At the a Pourbaix diagram (r²SCAN+rVV10, with tabulated energies of ions and oxides) level, Nb<sub>12</sub>Sb<sub>7</sub>Te<sub>21</sub> (R3m, rhombohedral) (pH: 7) shows a Pourbaix decomposition energy at pH 7 and 0 V of 0.58 eV atom⁻¹ and a mole fraction of constituent elements other than O and H leached or evolved as gas at 0 V, pH 7 of 0.00 %.